1. zirconium triselenide (No. 11): BEEF-vdW lattice constant a 5.554 Å, unit cell dimension b 3.790 Å, c 9.983 Å, lattice parameter β 96.97 ° [measured: a = 5.411, b = 3.749, c = 9.44 Å (on the paper's own axes)]
2. Ca5In4Sn (No. 123): DFT-r2SCAN (remark: doubtful: the k-mesh, or the interpolation on it, may be too coarse) lattice constant a 3.860 Å, c 19.00 Å
3. rock salt magnesium selenide (No. 225), Ta_Mg, 1 in every 27 substituted: DFT-HSE06 lattice constant a 5.455 Å, ⟨dNN⟩ (dopant site, 6-fold coordination) 2.713 Å, ΔV/V (per-atom volumes) -0.098 %
4. Al3B2As5 (Imm2), -1.5% biaxial strain in the (100) plane: DFT-HSE06 lattice constant a 3.743 Å, unit cell dimension b 18.41 Å, c 5.355 Å, D_calc 4.295 g/cc, mean NN distance 2.191 Å, d_min(As–first shell) 2.066 Å
5. Sc6TeO12 (No. 148), 12 GPa: DFT-HSE06 lattice constant a 9.076 Å, c 8.570 Å, D_calc 4.802 g/cc, mean NN distance 1.963 Å, d_min(O–first shell) 1.890 Å, longest center-to-vertex distance in the O coordination polyhedron 2.192 Å [measured: Sc6TeO12 (rhombohedral, R-3) at ambient pressure: a = 9.245, c = 8.734 Å (298 K, powder XRD)]
6. ordered In0.25Ga0.125Al0.625N (No. 8), Sc_In (site 1 of 2), 1 in every 4 substituted: DFT-r2SCAN lattice constant a 11.82 Å, unit cell dimension b 3.201 Å, c 11.22 Å, ⟨dNN⟩ (dopant site, 4-fold coordination) 2.058 Å, ΔV/V (per-atom volumes) -0.514 %
7. PdAlPb (No. 216): DFT-r2SCAN lattice constant a 6.334 Å, D_calc 8.901 g/cc, mean NN distance 2.743 Å, average bond length from Pd to its 8 closest atoms 2.743 Å
8. SeO2 (P42/mbc): DFT-PBEsol lattice constant a 8.355 Å, c 5.078 Å [measured: a = 8.335, c = 5.06 Å (173 K, diffraction)]
9. zircon-type bismuth vanadate: DFT-PBE lattice constant a 7.400 Å, c 6.472 Å [measured: a = 7.3, c = 6.457 Å (zircon)]
10. MnPt8 (No. 139): DFT-r2SCAN lattice constant a 8.334 Å, c 3.923 Å, D_calc 19.70 g/cc, mean NN distance 2.738 Å, d_min(Pt–first shell) 2.724 Å, longest center-to-vertex distance in the Pt coordination polyhedron 2.837 Å
11. cadmium titanate (No. 33): DFT-PBEsol lattice constant a 5.418 Å, unit cell dimension b 5.291 Å, c 7.650 Å, D_calc 6.309 g/cc, mean NN distance 1.969 Å, d_min(Ti–first shell) 1.889 Å [measured: a = 5.417, b = 5.348, c = 7.615 Å (diffraction, on the paper's own axes); CdTiO3 (orthorhombic, Pnma): density = 6.5 g/cm³ (298 K)]
12. C3H5N9 (P-1), +1.5% biaxial strain in the (001) plane: HSE06+D3 lattice constant a 4.961 Å, unit cell dimension b 5.968 Å, c 11.94 Å, D_calc 1.633 g/cc, mean NN distance 1.185 Å, d_min(N–first shell) 1.016 Å